r2SCAN predicts that alpha-CN₂Sr has a V/N of 16.7 A^3/atom. In experiments on CN2Sr (R-3m), the volume is 17.12 Å³/atom (293 K, diffraction).
r2SCAN predicts that NbO₄Zr (#166) (uniaxially strained by +1% along [0001]) has a V/N of 10.7 A^3/atom.
HSE06 gives LaN₂Ti (#166) a V/N of 12.7 A^3/atom.
r2SCAN predicts that BaLaAlO4 (P212121) has a V/N of 14.9 A^3/atom.
LAK predicts that K2Na2HgAs2 (R-3m) has a V/N of 33.8 A^3/atom.
r2SCAN+rVV10 predicts that Br₁₂ClLa₇ (#148) has a V/N of 32.8 A^3/atom.
r2SCAN predicts that OPdSc₄Sn (#63) has a V/N of 19.1 A^3/atom.
r2SCAN+D3(BJ) predicts that Zn2SiGeSe6 (R3) (-0.75% uniaxial strain along [0001]) has a V/N of 21.7 A^3/atom.
r2SCAN predicts that Al₆CrGa₁₂ (#2) has a V/N of 17.9 A^3/atom.
r2SCAN+rVV10 gives AsCs₃Se₄ (#62) a V/N of 37.6 A^3/atom.
r2SCAN+rVV10 predicts that Cl₄HgRbTl (#11) has a V/N of 30.6 A^3/atom.
PET-OMat-S (machine-learned potential) gives ordered Hf₀.₈Zr₀.₂Ag (#123) a V/N of 19.6 A^3/atom.
LDA predicts that ordered PbZr₀.₅Ti₀.₅O₃ (#8) (-1.5% isotropic strain within the (010) plane) has a V/N of 12.9 A^3/atom.
HSEsol gives chalcopyrite Ga₀.₅Al₀.₅As a V/N of 22.4 A^3/atom.
PET-OMAD-S (machine-learned potential) gives AuCuIn₂S₄ (#82) a V/N of 22.2 A^3/atom.
r2SCAN gives BaCa₂LaRu (#123) a V/N of 37.3 A^3/atom.